Calculated properties

compound & symmetry & system & functional & remark & result & experiment \\
\hline
TeO3 & Pnma & electrons & HSE06+SOC & - & Seebeck coefficient at 300 K and a carrier concentration of 1e+18 cm⁻³ -426 μV K⁻¹; Seebeck coefficient at 300 K and a carrier concentration of 1e+19 cm⁻³ -234 μV K⁻¹; Seebeck coefficient at 300 K and a carrier concentration of 1e+20 cm⁻³ -82 μV K⁻¹ & - \\
Rh2Y3Zn9 & Immm & - & DFT-r2SCAN & - & worst-axis ρ_0λ 25.7 ×10⁻¹⁶ Ω m² & - \\
MgO4W & P2/c & - & DFT-r2SCAN & - & bulk-to-shear modulus ratio 3.07; longitudinal sound velocity v_L 5.52 km/s; transverse elastic wave velocity v_t 2.63 km/s; mean sound velocity v_m 2.96 km/s; Debye temp. 383 K; minimum lattice thermal conductivity κ_min 1.1 W/(m K) & - \\
At4GeO12 & P-1 & Tb atom occupying an At lattice site, 2i site at (0.01, 0.72, 0.33) & r2SCAN with HSE06 band edges & further charges may be stable; 4f levels left out & (0/2-) level relative to the valence band maximum 1.36 eV; (0/2-) level's depth below the conduction band minimum 1.94 eV & - \\
CuSb2Y & P4/nmm & - & DFT-r2SCAN & - & mean linear CTE at 300 K 16.6 ×10⁻⁶ K⁻¹; average Gruneisen parameter at 300 K 2.05; thermal pressure coefficient γ_V at 300 K 3.6 MPa/K; volumetric expansion from zero-point vibrations relative to the static lattice 0.40 % of volume; V(300 K) 23.24 Å3/atom & - \\
Nb2O7Sn2 & C2/m & - & SevenNet-0 (machine-learned potential) & - & formation energy from the elements -2.10 eV atom⁻¹ & - \\
Au2GdSi2 & I4/mmm & (101) face, top layer Au, then Si & DFT-r2SCAN & - & WF 4.81 eV & - \\
SbTcZr & I4/mmm & - & DFT-r2SCAN & - & bare intraband plasma frequency ħω_p 3.70 eV; lowest bare plasma energy over all polarisations 2.44 eV; energy of the lowest-lying plasmon 18.96 eV; α_s (opaque sample) 51 %; visible transmittance T_vis at a film thickness of 10 nm 25 %; hyperbolic spectral bandwidth Δ(ħω) 0.00 eV & - \\
Y4C2O & Imma & - & DFT-r2SCAN & - & C_abs/V of a small sphere in water (400–700 nm) 17 μm²/μm³; C_abs/V of a small sphere in water (700–1350 nm) 6.5 μm²/μm³ & - \\
CdCrF5 & C2/c & - & DFT-HSE06 & - & magnitude of the largest Cr magnetic moment within atomic spheres 2.40 Bohr magnetons & - \\
CaF2 & Pnma & - & DFT-r2SCAN & - & atomic volume 12.3 Å3/atom & CaF2 (Fm-3m): volume = 13.58 Å³/atom (diffraction) \\
GeSi3Sn2 & P3m1 & neutral missing Si atom (site 6 of 6), 36-atom supercell & DFT-PBEsol & doubtful: a label or description may not fit the structure that was computed & DOS near E_F (about ±0.4 eV) 0.238 states/eV per atom & - \\
spinel Ga2O4Zn & Fd-3m & - & HSE06+D3 & - & high-frequency relative permittivity 3.62 & electronic permittivity = 3.78 (single crystal, infrared ellipsometry) \\
RaCaMgAs2 & Cmc21 & - & r2SCAN+SOC & - & VB spin splitting 23 meV; coefficient α of the SOC-induced valence-band spin splitting 0.36 eV Å; spin splitting Δ_CB 0.00 meV & - \\
Co2Fe3Ga & C2/m & - & DFT (LDA) & - & DOS near E_F (about ±0.4 eV) 0.928 states/eV per atom; spin polarization around the Fermi energy -46.21 %; max. atomic spin moment m_s 2.510 Bohr magnetons & - \\
MgMnO6Sb & P-31c & at T = 300 K & r2SCAN+U & metallic, and in good metals electrons carry most of the heat; the lattice part leaves out scattering by electrons, so may be too high & lattice thermal conductivity κ_L of an individual 100 nm crystallite along the a axis 4.3 W/(m K); κ_L ∥ b (within one 100 nm grain) 4.3 W/(m K); intragrain lattice thermal conductivity along c for a grain size of 100 nm 2.7 W/(m K) & - \\